First-principles data

C10H11ClN2OS (P-1) by r²SCAN+rVV10 → nearest-neighbour H–N distance 1.02 Å, nearest-neighbour C–H distance 1.08 Å, nearest-neighbour C–O distance 1.23 Å, nearest-neighbour C–N distance 1.33 Å, distance between nearest carbon atoms 1.39 Å, nearest-neighbour C–S distance 1.68 Å
Cs2PdC2 (P-3m1) by r2SCAN → energy offset between the first and second valence bands 0.00 eV
AgAsSe(010) surface (Pnma) by r²SCAN+rVV10 → surface energy per unit area 0.45 J m⁻²
AsP (P3m1) by r²SCAN+rVV10 → σ_abs/V for a small spherical nanoparticle in water at λ = 400–700 nm 3.5 μm²/μm³, σ_abs/V for a small spherical nanoparticle in water at λ = 700–1350 nm 0.07 μm²/μm³
YIn2GaS6 (C2/c) by r²SCAN+rVV10 → electric field gradient Vzz at Y -5.03 ×10²¹ V/m², Y quadrupolar asymmetry parameter ηQ 0.53, electric field gradient Vzz at In -10.3 ×10²¹ V/m², In quadrupolar asymmetry parameter ηQ 0.39, magnitude of e²qQ/h at the In site 193 MHz, position of the highest-frequency peak in the indium NQR spectrum 31.8 MHz
Cu2Sb-type MnAlGe (P4/nmm), under biaxial strain of +2% in the (110) plane, other dimensions fixed by LDA → net magnetic moment μ 0.69 Bohr magnetons per atom [measured: MnAlGe (P4/nmm): net moment 0.567 μB/atom (extrapolated to 0 K, by magnetisation measurements, on a single crystal)]
C8H8O2S2 (P-1) by r²SCAN+rVV10 → formation energy from the elements -0.17 eV atom⁻¹
film of gold (111) on germanium dioxide (100) (rutile type) by r²SCAN+rVV10 (remark: this method failed a lab check: a work of adhesion's change between two substrates) → work of separation 0.49 J m⁻², Wad (capped at 2γ_metal) 0.49 J m⁻², wetting angle θ 127 degrees
HgPbF6 (R-3) by r2SCAN → softest optical mode frequency at q = 0 (negative if unstable) 63.93 cm⁻¹
Ra3CoNb2O9 (P-3m1) by HSE06 → computed band gap 3.65 eV
Cs3PuO4(OH)2·3H2O (C2/c) by r2SCAN → ratio of bulk to shear moduli (K/G) 2.26, P-wave velocity VP 2.99 km s⁻¹, transverse acoustic velocity 1.58 km s⁻¹, average sound speed v_avg 1.76 km s⁻¹, Debye temperature θD 219 K, lower limit of lattice thermal conductivity 0.60 W/m·K
ZrTaC (P3m1) by r2SCAN → σ_abs/V for a small spherical nanoparticle in water at λ = 400–700 nm 13 μm²/μm³, σ_abs/V for a small spherical nanoparticle in water at λ = 700–1350 nm 5.7 μm²/μm³
Co2Ga (I4/mmm) by r2SCAN → net magnetic moment μ 1.08 Bohr magnetons per atom
K6O2Se (P-31m) by HSE06 → computed band gap 1.94 eV
K2V3O8 fresnoite by r²SCAN+U and HSE06 → electronic contribution to the dielectric constant 3.15, lattice contribution to the permittivity ε_latt 5.61, refraction index 1.77, birefringence 0.215, reflectance in the transparent region below the gap 0.078, αe 20.7 Å³ per formula unit
InGa2AlAs4 (C2/m) by MACE-MPA-0 (machine-learned potential) → softest optical mode frequency at q = 0 (negative if unstable) 57.60 cm⁻¹
MnSnVF6 (P-31c), 119Sn Mössbauer spectrum by r2SCAN → Sn Mössbauer shift δ (w.r.t. CaSnO3 or SnO2) 4.59 mm/s, electric quadrupole splitting at the tin nucleus 0.09 mm/s, electric field gradient Vzz at Sn -1.06 ×10²¹ V/m², Sn quadrupolar asymmetry parameter ηQ 0.00
CaMn3O5 (P21/m) by r²SCAN+U → AFM ordering temperature (TN) 237 K, magnetic ordering temperature in the mean-field approximation 486 K, Weiss temperature 285 K, bandwidth of spin-wave excitations 124 meV, fastest spin-wave speed 6.9 km s⁻¹, slowest magnon speed 4.3 km s⁻¹
Sr3Ca12Y (P4/mmm) by r2SCAN → Y 4d electron count per atom (filled states) 2.4, occupied Y 4d band center relative to the Fermi level -0.63 eV
La3BiPO (P21/m) by r²SCAN+rVV10 → DOS at the Fermi level 0.43 per eV per atom
AgIn2SbTe2 (Cmc21), antisite tellurium on the antimony sublattice, in the growth limit that most favours this defect by r²SCAN+rVV10 with HSE06 band edges (remark: further charges may be stable) → formation energy with the Fermi level at midgap -0.05 eV
Ra5SnI5 (C2/m) by r²SCAN+rVV10 → nearest-neighbour Ra–Sn distance 3.43 Å, nearest-neighbour Ra–I distance 3.58 Å
LiAgNp2O2Te2 (P-4m2) by r2SCAN → electric field gradient Vzz at Li -0.032 ×10²¹ V/m², Li quadrupolar asymmetry parameter ηQ 0.29, magnitude of e²qQ/h at the Li site 0.031 MHz, position of the highest-frequency peak in the lithium NQR spectrum 0.016 MHz, electric field gradient Vzz at Ag -3.46 ×10²¹ V/m², Ag quadrupolar asymmetry parameter ηQ 0.14
GaPSe3S (P1), at T = 300 K by r²SCAN+rVV10 → cubic-to-harmonic force ratio in percent at classical thermal displacements 16, 100 × τ_4ph⁻¹/τ_total⁻¹ for heat-carrying modes 10, 100 × κC/(κP + κC) 1
Ti3S4 (P63/m) by r2SCAN → reflectance at 450 nm 31 %, reflectance at 550 nm 34 %, reflectance at 633 nm 39 %, reflectance at 650 nm 39 %
CaMg2P2 (P-3m1) by PET-OMat-S (machine-learned potential) → elastic stiffness constant C44 43.42 GPa, Poisson's ratio (Voigt–Reuss–Hill average) 0.212, aggregate compressional wave velocity VP 6.934 km s⁻¹, speed of sound (shear waves, polycrystal) 4.194 km s⁻¹, elastic Debye temperature θD 494.1 K
BaCrTeO6 (C2), at 600 K by r2SCAN → lattice contribution to the thermal conductivity along a within one grain of size 100 nm 2.0 W/m·K, single-grain lattice thermal conductivity κl (b axis, 100 nm grain) 2.0 W/m·K, lattice thermal conductivity κL of an individual 100 nm crystallite along the c axis 1.0 W/m·K
MoO3 (Cmcm), p-type transport by HSE06+SOC → highest power factor normalised by the relaxation time at 300 K 17 ×10¹⁰ W/(m K² s), highest power factor normalised by the relaxation time at 600 K 34 ×10¹⁰ W/(m K² s), highest power factor normalised by the relaxation time at 900 K 50 ×10¹⁰ W/(m K² s)
Pt5PdCu6 (P2/m) by EAM (force field) → softest optical mode frequency at q = 0 (negative if unstable) 59.10 cm⁻¹
LiCl2F8 (C2/c) by r²SCAN+rVV10 → chlorine 3p density of states at the Fermi energy per eV per chlorine atom 0.56, fluorine 2p density of states at the Fermi energy per eV per fluorine atom 0.19
cubic Hf3N4 (I-43d), under uniaxial strain of +2.4% in the [111] direction by r2SCAN → computed lowest direct bandgap 1.375 eV [measured: unstrained Hf3N4 (cubic (c-Hf3N4), I-43d): band gap 1.8 eV]
LuIn2Te2S2 (Cm) by r2SCAN → average distance from the Lu site to its 3 nearest neighbors 2.672 Å